Compound	Symmetry	System	experiment	Theory	Remark	Result
cubic perovskite cesium cadmium chloride	-	(001) plane strained biaxially by +4.5%, remaining dimensions unchanged	unstrained CsCdCl3 (P63/mmc): optical gap 4.75 eV (optical absorption)	HSE06@PBE	-	theoretical smallest direct gap 3.221 eV
SrNi2Ge2	I4/mmm	-	-	DFT-r2SCAN	-	ρa(300 K) 38 μΩ cm; ρc(300 K) 40 μΩ cm
F-43m BeS(111)B on F-43m BAs(111)A, fit 2	-	-	-	r2SCAN+rVV10	-	work of separation 2.73 J/m²; closest atomic contact across the interface 1.99 Å; potential step due to the interface dipole -0.79 eV
Al2Fe2Ir2MnTi	C2, monoclinic	-	-	DFT-r2SCAN	metallic, and in good metals electrons carry most of the heat	ratio of bulk modulus to shear modulus 2.26; longitudinal wave speed cL 5.09 km s⁻¹; vt 2.69 km s⁻¹; vm 3.00 km s⁻¹; TD 377 K; lower limit of lattice thermal conductivity 1.0 W/m-K
GeAt2	R-3m	-	-	r2SCAN shifted to the HSE06 gap + SOC	-	theoretical excess of the optical onset over the energy gap 0.14 eV; optical absorption edge at 10 μm⁻¹ (direct transitions only) 1.81 eV; α_dir(589 nm) 20 per μm; η_max of an ideal 0.5 μm thick solar cell (direct transitions only) 29.1 %
Cs2F6NaZn	Fm-3m, cubic	-	-	TASK	doubtful: the average over energy may be far from the value at the Fermi level itself, and can even change the other way	density of states N(E) averaged over approximately EF ± 0.2 eV 0.973 states/eV per atom
CoHf2	Pnma, orthorhombic	-	-	DFT-r2SCAN	-	reflection dip wavelength λ_dip 560 nm; R_min at the reflectivity dip 49 %
tetragonal chromium monoboride	-	-	-	DFT-r2SCAN	-	shear modulus 243 GPa; Young modulus 562 GPa